{"compound": "In2Ga4As3Sb3", "space_group": "P3m1", "method": "DFT-PBEsol", "formation energy [eV/atom]": -0.17}
{"compound": "Pd10ZnIn", "space_group": "#12", "method": "r2SCAN+SOC", "remark": "doubtful: it includes the strain energy of another functional's geometry", "formation energy [eV/atom]": -0.30}
{"compound": "Y2IrPd3Ga4", "space_group": "#115", "method": "DFT-r2SCAN", "formation energy [eV/atom]": -0.83}
{"compound": "La3NiCu3", "space_group": "#12", "method": "DFT-r2SCAN", "formation energy [eV/atom]": -0.20}
{"compound": "Mn3SiSe5", "space_group": "C222", "method": "r2SCAN+rVV10", "formation energy [eV/atom]": -0.76}
{"compound": "NbMoN2", "space_group": "#187", "method": "DFT-HSE06", "formation energy [eV/atom]": -0.74}
{"compound": "TlNbO4", "space_group": "P2/c", "method": "r2SCAN+D3(BJ)", "formation energy [eV/atom]": -2.06}
{"compound": "Ba3WN4", "space_group": "Pmn21", "method": "DFT-r2SCAN", "formation energy [eV/atom]": -1.05}
{"compound": "TiAuAl", "space_group": "#194", "method": "DFT-r2SCAN", "formation energy [eV/atom]": -0.56}
{"compound": "ordered RbVBr2.5Cl0.5", "space_group": "#38", "method": "vdW-DF2", "remark": "not the ground state", "formation energy [eV/atom]": -1.57}
{"compound": "Ni3ScF15", "space_group": "P63", "method": "DFT-r2SCAN", "formation energy [eV/atom]": -2.10}
{"compound": "Zn2GaPN4", "space_group": "#82", "method": "r2SCAN+rVV10", "formation energy [eV/atom]": -0.65}
{"compound": "NaInAs2", "space_group": "#113", "method": "r2SCAN+rVV10", "formation energy [eV/atom]": -0.35}
{"compound": "K2LaTlI6", "space_group": "#146", "method": "DFT-PBEsol", "formation energy [eV/atom]": -1.48}
{"compound": "D023 zirconium trialuminide", "space_group": "#139", "method": "SCAN", "formation energy [eV/atom]": -0.52, "expt.": "formation enthalpy = -196 kJ/mol (Knudsen effusion)"}
{"compound": "ordered ZnS0.8Se0.2", "space_group": "#8", "method": "DFT-HSE06", "formation energy [eV/atom]": -0.95}